KGeO6I (P312, #149) (+2.4% strain applied along the [1-100] axis) was studied in PBEsol0, where its volume equals 14.5 Å³ per atom.
TiAg2 (P6/mmm, #191) was studied in DFT-PBEsol, where its volume equals 16.5 Å³ per atom.
ordered Cd0.2Zn0.8Se0.2Te0.8 (R3m, #160) ((10-10) plane strained biaxially by +2.4%) was studied in HISS, where its volume equals 29.3 Å³ per atom.
Bi5Ga3Cl12 (R-3c, #167) was studied in r2SCAN+rVV10, where its volume equals 29.8 Å³ per atom. Experiment gives Bi5Ga3Cl12 (R3c) a volume of 30.19 Å³/atom (diffraction).
Within DFT-r2SCAN, BaB2O4 (R-3c) is found to have a volume of 14.2 Å³ per atom. Measurements on BaB2O4 (R-3c) find a volume of 14.01 Å³/atom (298 K, diffraction).
Within WC, RbTcF6 (Fm-3m) is found to have a volume of 25.1 Å³ per atom.
Within MACE-MPA-0 (machine-learned potential), ordered Ta0.5Nb1.5SnO6 (P1, #1) is found to have a volume of 13.6 Å³ per atom.
Within DFT-r2SCAN, Ag8Si (I4/mmm, #139) is found to have a volume of 17.0 Å³ per atom.
Within DFT-r2SCAN, Sc3CoC4 (Immm, #71) is found to have a volume of 11.1 Å³ per atom. In experiments on it, the volume is 11.11 Å³/atom (293 K, diffraction).
Within MS1, CsH (R3m) is found to have a volume of 33.5 Å³ per atom. In experiments on CsH (Fm-3m), the volume is 32.40 Å³/atom (diffraction).
Within DFT-r2SCAN, Ba2TlTaO6 (Fm-3m) is found to have a volume of 15.0 Å³ per atom.
Within r2SCAN+rVV10, Cs3Ce2TbS6 (C2/m, #12) is found to have a volume of 30.6 Å³ per atom.
Within DFT-r2SCAN, V2Mn5Co2Ga3 (I4mm, #107) is found to have a volume of 13.0 Å³ per atom.
TaAuAl (P63/mmc, #194) was studied in DFT-HSE06, where its volume equals 16.5 Å³ per atom.
BaInReO6 (P-6c2) was studied in r2SCANh, where its volume equals 15.8 Å³ per atom.
Within r2SCAN+U, MnF2 (P-31m, #162) is found to have a volume of 12.9 Å³ per atom. When MnF2 (P42/mnm) is measured, the volume is 13.10 Å³/atom (diffraction).